{"formula": "ScGe2", "sg": "Cmcm", "xc": "r²SCAN", "highest mode slope [cm-1/GPa]": 4.8, "highest mode Gruneisen parameter": 1.49, "least Gruneisen parameter of modes from 50 cm-1": 1.01, "bulk modulus [GPa]": 83}
{"formula": "Ge6S2Se3Te", "sg": "P2/m", "xc": "MACE-MPA-0 (machine-learned potential)", "lowest optical phonon at the zone centre (negative if imaginary) [cm⁻¹]": -89.52}
{"formula": "Pt5GaP", "sg": "P4/mmm", "case": "electrons", "xc": "HSE06+SOC", "Seebeck coefficient at 300 K (doping 1e+18 per cm³) [μV/K]": 1, "Seebeck coefficient at 300 K (doping 1e+19 per cm³) [μV/K]": 1, "Seebeck coefficient at 300 K (doping 1e+20 per cm³) [μV/K]": 1, "Seebeck coefficient at 300 K (doping 1e+21 per cm³) [μV/K]": -4}
{"formula": "Bi2Se2S", "sg": "R3m", "case": "n-type carriers", "xc": "r2SCAN+SOC", "remark": "The undoped crystal's own electrons and holes change the coefficient by 10 μV/K or more up to 10¹⁹ per cm³ at 600 K and up to 10¹⁹ at 900 K, and the second set's often at heavier doping and lower temperature too. Those values hang on the gap, and on giving electrons and holes the same relaxation time. r2SCAN usually makes a gap too narrow. HSE06 gives these bands a gap of 0.38 eV", "highest power factor over relaxation time (300 K) [×10¹⁰ W/(m K² s)]": 2.1, "highest power factor over relaxation time (600 K) [×10¹⁰ W/(m K² s)]": 6.9, "highest power factor over relaxation time (900 K) [×10¹⁰ W/(m K² s)]": 12}
{"formula": "cubic Ag2MoO4", "measured": "volume 14.45 Å³/atom (298 K, diffraction)", "xc": "r2SCAN+rVV10", "volume [Å³/atom]": 14.1}
{"formula": "cerium iron boride CeFe4B4", "sg": "P42/n", "xc": "r²SCAN", "electrons per atom (filled shells, Ce 5d)": 2.4, "band centre from the Fermi level (filled shells, Ce 5d) [eV]": -3.44, "electrons per atom (filled shells, Ce 4f)": 1.1, "band centre from the Fermi level (filled shells, Ce 4f) [eV]": -0.74, "electrons per atom (filled shells, Fe 3d)": 6.8, "band centre from the Fermi level (filled shells, Fe 3d) [eV]": -2.46}
{"formula": "Ru-Zr-Ga compound Ru2ZrGa", "sg": "P4/mmm", "case": "ruthenium-99 Mössbauer spectra", "xc": "r²SCAN", "isomer shift against Ru metal (Ru) [mm/s]": -0.39, "quadrupole coupling (Ru) [mm/s]": -0.53, "field gradient Vzz (Ru) [×10²¹ V/m²]": -6.83, "field gradient's asymmetry (Ru)": 0.29}
{"formula": "Mg2.833Sn0.167N2", "sg": "Ia-3", "case": "random substitutional alloy", "xc": "HSE06", "remark": "The cell didn't keep the structure that is given, since the atoms of one kind of site moved 0.27 Å together, so its values are those of a distorted form", "computed band gap with spin-orbit coupling [eV]": 1.20}
{"formula": "magnesium cadmium silicide MgCd7Si4", "sg": "P-43m", "xc": "r²SCAN", "reflectance at 589 nm [%]": 56.44, "extinction coefficient at 193 nm": 1.991}
{"formula": "Zr5Si2P2", "sg": "Cmce", "xc": "r²SCAN", "formation energy [eV/atom]": -1.22}
{"formula": "nickel oxide NiO", "sg": "R-3m", "case": "[11-20] axis strained uniaxially by -2.25%", "measured": "unstrained NiO (NaCl type, rhombohedrally distorted, R-3m): ordered moment 1.8 μB (for Ni)", "xc": "LDA+U", "highest zone-centre vibration of the computed cell [cm⁻¹]": 574.2, "largest spin moment on one atom [μB]": 1.667, "energy relative to the unstrained cell [meV/atom]": 3.866, "uniaxial stress, positive in tension [GPa]": -6.472}
{"formula": "calcium copper silicide CaCu4Si3", "sg": "P4/mmm", "xc": "EV93", "density of states within about 0.4 eV of the Fermi level [states/eV per atom]": 0.368}
{"formula": "Nb2MoTe6", "sg": "C2/m", "xc": "r2SCAN+rVV10", "remark": "metallic, and in good metals electrons carry most of the heat", "bulk over shear modulus": 1.78, "longitudinal sound speed [km/s]": 3.05, "transverse sound speed [km/s]": 1.73, "mean sound speed [km/s]": 1.92, "Debye temperature [K]": 191, "minimum lattice thermal conductivity [W/(m K)]": 0.40}
{"formula": "Ga3B4P7", "sg": "I-4m2", "case": "under biaxial strain of -3% in the (100) plane, other dimensions fixed", "xc": "HSE06", "computed smallest direct gap [eV]": 0.564, "energy relative to the unstrained cell [meV/atom]": 29.99, "mean in-plane stress, positive in tension [GPa]": -11.34}
{"formula": "potassium iridium boride KIr3B2", "sg": "P-3c1", "xc": "r2SCAN+rVV10", "magnetic moment [μB/atom]": 0.00}
{"formula": "strontium gadolinium molybdenum oxide Sr2GdMoO6", "sg": "P21/c", "xc": "r2SCAN+U shifted to the HSE06 gap", "refractive index at 589 nm (at 24° from a)": 2.21, "refractive index at 589 nm (along b)": 2.23, "refractive index at 589 nm (at 59° from c)": 2.31}
{"formula": "La-Hg-Bi compound LaHg2Bi", "sg": "P4/mmm", "xc": "r²SCAN", "density [g/cm³]": 10.92, "energy above competing phases [meV/atom]": 51, "states at Fermi level [per eV per atom]": 0.37}
{"formula": "α-quartz SiO2", "sg": "P3221", "case": "F on O's site", "xc": "HSE06", "metastable transition level above valence band (+1/0) [eV]": 5.45, "metastable transition level below conduction band (+1/0) [eV]": 2.33, "metastable transition level above valence band (0/-1) [eV]": 4.91, "metastable transition level below conduction band (0/-1) [eV]": 2.88}
{"formula": "Sr2IrRuFe2Ge4", "sg": "C222", "xc": "r²SCAN", "density [g/cm³]": 7.691, "mean distance to the nearest neighbour [Å]": 2.608, "lattice constant a [Å]": 5.815, "lattice constant b [Å]": 11.13, "lattice constant c [Å]": 5.811, "mean distance from Ru to its 4 nearest neighbours [Å]": 2.445}
{"formula": "Tl6Si2O7", "sg": "P-3", "xc": "r²SCAN", "density [g/cm³]": 7.12, "energy above competing phases [meV/atom]": -67, "cohesive energy [eV/atom]": 4.50}
{"formula": "amorphous Te0.48Se0.24Sb0.15Ge0.13", "xc": "r2SCAN+rVV10", "remark": "a learned potential made the glass; this method failed its lab check; its conductivities tend to be low", "Allen-Feldman thermal conductivity (100 K) [W/(m K)]": 0.125, "Allen-Feldman thermal conductivity (150 K) [W/(m K)]": 0.130, "Allen-Feldman thermal conductivity (200 K) [W/(m K)]": 0.132, "Allen-Feldman thermal conductivity (250 K) [W/(m K)]": 0.133, "Allen-Feldman thermal conductivity (400 K) [W/(m K)]": 0.134, "Allen-Feldman thermal conductivity (500 K) [W/(m K)]": 0.134}
{"formula": "rubidium copper gold iodide Rb2CuAuI6", "sg": "C2/m", "xc": "r2SCAN+rVV10", "nearest neighbours (Cu–I) [Å]": 2.47, "nearest neighbours (Au–I) [Å]": 2.68, "nearest neighbours (Rb–I) [Å]": 3.65}
{"formula": "magnesium hafnium nitride MgHfN2", "sg": "Pnma", "case": "n-type carriers", "xc": "r2SCAN+SOC", "Seebeck coefficient at 300 K (doping 1e+18 per cm³) [μV/K]": -492, "Seebeck coefficient at 300 K (doping 1e+19 per cm³) [μV/K]": -297, "Seebeck coefficient at 300 K (doping 1e+20 per cm³) [μV/K]": -122, "Seebeck coefficient at 300 K (doping 1e+21 per cm³) [μV/K]": -32}
{"formula": "barium nickel iridium oxide BaNiIrO6", "sg": "P312", "xc": "r2SCAN+U", "energy above hull [meV/atom]": 64, "density [g/cm³]": 6.30, "formation energy with spin-orbit coupling [eV/atom]": -1.397}
{"formula": "rhodium zinc carbide Rh3ZnC", "sg": "Pm-3m", "xc": "r²SCAN", "states at the Fermi level [per eV per atom]": 0.69}
{"formula": "RbLuCoO3", "sg": "Cmcm", "xc": "r2SCAN+U", "hole mass (along c) [m_e]": 1.6, "hole mass (along a) [m_e]": 1.7}
{"formula": "TaTi3C2V2", "sg": "Pmm2", "xc": "MS0", "volume [Å³/atom]": 14.2}
{"formula": "sodium zinc vanadium oxide Na2ZnV2O7", "sg": "P-421m", "case": "holes", "xc": "r2SCAN+SOC", "Seebeck coefficient at 600 K (doping 1e+18 per cm³) [μV/K]": 768, "Seebeck coefficient at 600 K (doping 1e+19 per cm³) [μV/K]": 569, "Seebeck coefficient at 600 K (doping 1e+20 per cm³) [μV/K]": 372, "Seebeck coefficient at 600 K (doping 1e+21 per cm³) [μV/K]": 177}
{"formula": "Ta4GaSi", "sg": "P4/mcc", "xc": "r²SCAN", "remark": "metallic, and in good metals electrons carry most of the heat", "bulk over shear modulus": 1.67, "longitudinal sound speed [km/s]": 5.26, "transverse sound speed [km/s]": 3.03, "mean sound speed [km/s]": 3.37, "Debye temperature [K]": 395, "minimum lattice thermal conductivity [W/(m K)]": 0.98}
{"formula": "Sb2GeO5", "sg": "Cmc21", "xc": "r²SCAN", "static dielectric constant": 24.6}
{"formula": "Hf3TaC2As2", "sg": "P3m1", "xc": "r²SCAN", "electrons per atom (filled shells, As 4p)": 3.7, "band centre from the Fermi level (filled shells, As 4p) [eV]": -3.31}
{"formula": "francium silver zirconium selenide Fr2Ag2ZrSe4", "sg": "C222", "case": "at T = 300 K", "xc": "r2SCAN+rVV10", "median free path (heat carriers) [nm]": 14, "median speed (heat carriers) [km/s]": 1.3, "median lifetime (heat carriers) [ps]": 11}